{"formula": "CaO6Sc2Ti", "sg": "R3", "case": "T/K = 600", "xc": "r2SCAN", "ω at 50% κph accumulation (100 nm grains) [1/cm]": 88, "ω at 90% κph accumulation (100 nm grains) [1/cm]": 238}
{"formula": "Hf2AuC", "sg": "P63/mmc", "xc": "r2SCAN", "root mean square Fermi velocity [10⁵ m/s]": 3.65, "intraband plasma frequency for a-axis polarisation [eV]": 4.20, "plasma frequency along the b axis [eV]": 4.20, "plasma energy along the c direction [eV]": 3.50}
{"formula": "Nb in place of Ni at the interface of NiSi(010) on Si(001)", "case": "1.69×10¹⁴ per cm²", "xc": "r2SCAN", "remark": "a lone dopant may differ; an idealized interface; this method failed its lab check", "electron Schottky barrier height [eV]": 0.53, "p-type Schottky barrier height [eV]": 0.25}
{"formula": "InGaAlVAs4", "sg": "Pm", "case": "+2.4% uniaxial strain along [100]", "xc": "r2SCAN", "unit-cell parameter a [Å]": 7.197, "lattice parameter b [Å]": 4.075, "c-axis length [Å]": 7.136, "crystallographic density Dx [g/cm³]": 4.738, "average nearest-neighbor distance ⟨dNN⟩ [Å]": 2.489, "minimum first-shell distance around As [Å]": 2.447}
{"formula": "CuGa2La", "sg": "Cmmm", "xc": "r2SCAN", "hyperbolic spectral bandwidth Δ(ħω) [eV]": 0.00, "mean imaginary dielectric constant ε₂ due to interband transitions at wavelengths of 800 to 2500 nm": 24}
{"formula": "Pb2PdBr6", "sg": "P21/c", "xc": "r²SCAN + SOC", "remark": "The undoped crystal's own electrons and holes change the coefficient by 10 μV/K or more up to 10¹⁸ per cm³ at 900 K, and the second set's often at heavier doping and lower temperature too. Those values hang on the gap, and on giving electrons and holes the same relaxation time. r2SCAN usually makes a gap too narrow. HSE06 gives these bands a gap of 2.34 eV", "σ/τ at zero doping and T = 600 K [×10¹⁸ per Ω m s]": 3.2e-05, "σ/τ at zero doping and T = 900 K [×10¹⁸ per Ω m s]": 0.0028}
{"formula": "Ca2HfO6Sn", "sg": "P21/c", "case": "p-type transport", "xc": "HSE06 + SOC", "thermopower at 900 K for a doping level of 1e+18 cm⁻³ [μV/K]": 902, "thermopower at 900 K for a doping level of 1e+19 cm⁻³ [μV/K]": 703, "thermopower at 900 K for a doping level of 1e+20 cm⁻³ [μV/K]": 505, "thermopower at 900 K for a doping level of 1e+21 cm⁻³ [μV/K]": 308}
{"formula": "CoHf6Ru5", "sg": "Immm", "xc": "r2SCAN", "E_f [eV/atom]": -0.77}
{"formula": "BGa4InP6", "sg": "P1", "case": "neutral point defect V(Ga) (site 2 of 4), 24-atom cell, μi = μi(pure element)", "xc": "MACE-MPA-0 (machine-learned potential)", "defect formation enthalpy ΔHf [eV]": 2.81}
{"formula": "lithium nitrate", "sg": "R-3", "xc": "r²SCAN+rVV10", "E_f [eV/atom]": -0.99, "lab value": "LiNO3 (R-3c): formation enthalpy -482.9 kJ/mol (298.15 K, National Bureau of Standards evaluation of thermochemical measurements)"}
{"formula": "SrNb2S6", "sg": "P-31m", "xc": "M06-SX", "calculated VBM–CBM gap [eV]": 2.12}
{"formula": "BeNaAgSiSe4", "sg": "I-4", "xc": "r²SCAN+D4", "average high-frequency dielectric constant": 5.894, "directionally averaged long-wavelength refractive index": 2.428, "extraordinary minus ordinary refractive index": -0.126}
{"formula": "AsCrGaO6", "sg": "P42nm", "xc": "HSE06", "high-frequency relative permittivity": 5.46, "optical refractive index": 2.34, "birefringence δ": 0.066, "reflectivity below the band gap": 0.161, "electronic polarizability αe [Å³ per formula unit]": 12.1}
{"formula": "Fe5MoTi6", "sg": "Immm", "xc": "r2SCAN", "electric field gradient (EFG) Vzz at molybdenum nuclei [×10²¹ V/m²]": 1.06, "Mo-site field-gradient asymmetry parameter": 0.24, "magnitude of e²qQ/h at the Mo site [MHz]": 0.564, "maximum molybdenum nuclear quadrupole resonance (NQR) frequency [MHz]": 0.167}
{"formula": "BiCLa2Y", "sg": "P4/mmm", "xc": "r²SCAN+rVV10", "number of 6s electrons per bismuth atom in filled states": 1.6, "Bi 6s-band center vs. EF (occupied states) [eV]": -11.31, "number of 6p electrons per bismuth atom in filled states": 3.6, "Bi 6p-band center vs. EF (occupied states) [eV]": -2.98}
{"formula": "BaCa4Zn", "sg": "P4/mmm", "xc": "r2SCAN", "hyperbolic spectral bandwidth Δ(ħω) [eV]": 0.00, "mean imaginary dielectric constant ε₂ due to interband transitions at wavelengths of 800 to 2500 nm": 29}